| formula | space group | case | measured | theory | V/N [Å3/atom] |
|---|---|---|---|---|---|
| CsO (cesium peroxide) | No. 64 | +1.5% strain applied along the [010] axis | unstrained CsO (Immm): volume = 26.11 Å³/atom (diffraction) | GAM | 28.5 |
| MoZrSeTe$_3$ | No. 156 | - | - | r2SCAN+rVV10 | 27.0 |